Simulation summary

ReB4 [P63/mmc] by revPBE → orientation-averaged shear modulus G 218 GPa, Young's modulus (isotropic average) 528 GPa, isotropic Poisson's ratio 0.209, C11 554 GPa, C12 120 GPa, C13 118 GPa
beta-FeB [Pnma] by r2SCAN0 → orientation-averaged shear modulus G 142 GPa, Young's modulus (isotropic average) 335 GPa, isotropic Poisson's ratio 0.179, C11 330 GPa, C12 67.2 GPa, C13 91.5 GPa; vs experiment: Young's modulus = 343 GPa (298 K), Poisson's ratio = 0.15
hexagonal ReB2 [P63/mmc] by r2SCAN+rVV10 → orientation-averaged shear modulus G 295 GPa, Young's modulus (isotropic average) 694 GPa, isotropic Poisson's ratio 0.178, C11 681 GPa, C12 163 GPa, C13 127 GPa; vs experiment: shear modulus = 276 GPa (polycrystal, 300 K, resonant ultrasound spectroscopy), Young's modulus = 712 GPa (polycrystal, nanoindentation), Poisson's ratio = 0.163 (polycrystal, 300 K, resonant ultrasound spectroscopy), C11 = 674 GPa (hexagonal ReB2 type, 295 K, resonant ultrasound spectroscopy), C12 = 192 GPa (hexagonal ReB2 type, 295 K, resonant ultrasound spectroscopy), C13 = 185 GPa (295 K, resonant ultrasound spectroscopy)
Fe2P [P-62m] by DFT-PBE → orientation-averaged shear modulus G 93.2 GPa, Young's modulus (isotropic average) 245 GPa, isotropic Poisson's ratio 0.313, C11 338 GPa, C12 143 GPa, C13 174 GPa